Calculated properties

Calculations on hexagonal Ho1 Ni1 P1 (P63/mmc, no. 194) with r²SCAN yield a bandwidth of hyperbolic dispersion of 0.00 eV and an average imaginary part of the interband relative permittivity (800–2500 nm) of 16.
With r²SCAN+rVV10, we obtain for orthorhombic Cs2 In1 P1 (Amm2, no. 38) an effective hole mass parallel to b of 0.92 m_0, a hole mass along the a-axis of 2.0 m_0 and a hole effective mass along the c axis of 26 m_0.
Calculations on Mn3Ta2O8 (I41/a) with GGA-PBE yield a calculated min. direct gap of 1.63 eV.
Calculations on orthorhombic Ag1 Ca4 In1 N2 (Amm2, no. 38) with r²SCAN yield a partial DOS of Ca 3d states at EF per eV and Ca atom of 0.11, a partial DOS of Ag 4d states at EF per eV and Ag atom of 0.032, a partial DOS of In 5s states at EF per eV and In atom of 0.035, a partial DOS of In 5p states at EF per eV and In atom of 0.81 and a partial DOS of N 2p states at EF per eV and N atom of 0.083.
With HSE, we obtain for rhombohedral ZnO (zinc oxide) (R3m, no. 160) a calculated min. direct gap of 2.46 eV and a calculated energy gap including spin-orbit interaction of 2.43 eV. In the lab, ZnO (phase not stated) shows a band gap of 3.25 eV (nominal ZnOx contact layer). In the lab, ZnO (wurtzite, P63mc) shows a band gap of 3.37 eV.
Calculations on tetragonal Hg1 Ta8 (I4/mmm, no. 139) (+1.6% uniaxial strain along [110]) with r²SCAN yield a DOS near EF (about ±0.2 eV) of 0.773 states/eV per atom, an elastic strain energy of 2.977 meV atom⁻¹ and a σ (uniaxial, tension positive) of 3.179 GPa.
Calculations on tetragonal Al2 Au1 Ir2 Ni1 Ti2 (P-4m2, no. 115) with r²SCAN yield a rigidity modulus of 73.0 GPa, a Young's modulus of elasticity of 195 GPa, a transverse contraction ratio of 0.34, a density ρ of 11.4 g/cm³, a K of 198 GPa and an A^U of 0.82.
Calculations on fluorite-type cobalt disilicide with GGA-PBEsol yield a volume per atom of 12 Å³ per atom. Experimentally, CoSi2 (Fm-3m) has a volume of 12.87 Å³/atom (diffraction).
Calculations on cubic Al3 Fe1 Hf2 (P4332, no. 212) with r²SCAN yield a largest local moment of 2.17 μ_B, a Js of 0.00 T, an absolute spin polarisation at the Fermi level of 0.00 % and an energy change from FM to the most stable non-FM ordering of -131.4 meV per magnetic atom.
Calculations on tetragonal Cs2 H2 Pt1 (I4/mmm, no. 139) with HSE yield a calculated band gap Eg of 2.3 eV.
With GGA-PBEsol, we obtain for cubic Ir2 Mg1 Ta1 (Fm-3m, no. 225) (remark: without LO-TO splitting) a highest optical phonon frequency at Γ of 323 cm-1.
Calculations on monoclinic Ag3 As7 Sn1 (P21/m, no. 11) with HSE yield a calculated band gap Eg of 0.5 eV.
Calculations on monoclinic Cu3 Li4 Mn5 O16 (C2/m, no. 12) with r²SCAN (remark: the magnetic order is undecided) yield a largest local moment of 2.53 μ_B, a Js of 0.43 T, an absolute spin polarisation at the Fermi level of 100 % and an energy change from FM to the most stable non-FM ordering of -50.7 meV per magnetic atom.
With r²SCAN, we obtain for Zn(IO3)2 (P21) a bulk elastic modulus of 37 GPa. Experiment gives it a bulk modulus of 21.6 GPa (powder, high-pressure X-ray diffraction).
Calculations on holes in monoclinic BaTiO3 (barium titanate) (P21/m, no. 11) with r²SCAN with spin–orbit coupling yield a peak thermoelectric power factor per relaxation time at 300 K of 13 ×10¹⁰ W/(m K² s), a peak thermoelectric power factor per relaxation time at 600 K of 26 ×10¹⁰ W/(m K² s) and a peak thermoelectric power factor per relaxation time at 900 K of 32 ×10¹⁰ W/(m K² s).
With rVV10, we obtain for monoclinic C5H5ClIN (P21/m, no. 11) a calculated band gap Eg of 2.0 eV.
With r²SCAN+rVV10, we obtain for amorphous Ge23Se29Te48 (remark: a learned potential made the glass; this method failed its lab check; its conductivities tend to be low) a kAF (T = 300 K) of 0.123 W/(m·K) and a thermal diffusivity at 300 K of 0.104 mm²/s.
Calculations on monoclinic Br2 F6 Ru1 Tl3 (C2/m, no. 12) with r²SCAN yield a net magnetic moment μ of 0.0 μB per atom.
Calculations on holes in monoclinic Bi3 La1 S6 (P21/m, no. 11) with HSE06 with spin–orbit coupling yield a Seebeck coefficient (1e+18 cm⁻³ doping, 300 K) of 606 μV K⁻¹, a Seebeck coefficient (1e+19 cm⁻³ doping, 300 K) of 409 μV K⁻¹, a Seebeck coefficient (1e+20 cm⁻³ doping, 300 K) of 219 μV K⁻¹ and a Seebeck coefficient (1e+21 cm⁻³ doping, 300 K) of 57 μV K⁻¹.
Calculations on trigonal Mg1 O6 Pt2 (P-31m, no. 162) with r²SCAN yield a μ_Pt of 0.25 μ_B and a μ_O of 0.22 μ_B.
Calculations on C6H8AgIN2 (P-1) with r²SCAN+rVV10 yield an electric field gradient Vzz at Ag of -7.83 ×10²¹ V/m², an asymmetry parameter of the electric field gradient at Ag of 0.47, an electric field gradient Vzz at I of -25.2 ×10²¹ V/m², an asymmetry parameter of the electric field gradient at I of 0.91, an I quadrupolar coupling constant CQ (absolute value) of 419 MHz and a highest pure quadrupole resonance frequency of iodine of 112 MHz.
Calculations on S on Cd's site in CdZn4S5 (P3m1) (site 1a at 0 0 0) with r²SCAN with HSE06 band edges (remark: further charges may be stable) yield an E_ZPL (electron capture, initial charge +1) of 1.85 eV, a relaxation energy for electron capture in charge state +1 of 0.62 eV, an average phonon energy for electron capture in charge state +1 of 30 meV, a lower-bound Huang-Rhys factor for capture of an electron by the defect with charge +1 of 20.4, a classical electron capture barrier for charge state +1 of 0.61 eV and a PL band maximum ħω_max for radiative capture of a CBM electron in charge state +1 of 1.23 eV.
With r²SCAN, we obtain for trigonal As2 O6 Pb1 (P-31m, no. 162) a phonon free energy at 50 K of 75 meV atom⁻¹, a phonon free energy at 100 K of 73 meV atom⁻¹, a phonon free energy at 200 K of 64 meV atom⁻¹, a phonon free energy at 298 K of 48 meV atom⁻¹, a phonon free energy at 600 K of -34 meV atom⁻¹ and a phonon free energy at 1000 K of -198 meV atom⁻¹.
With GGA-PBEsol, we obtain for Na2AlGaS4 (I-42m) (remark: without LO-TO splitting) a highest optical phonon frequency at Γ of 453 cm-1.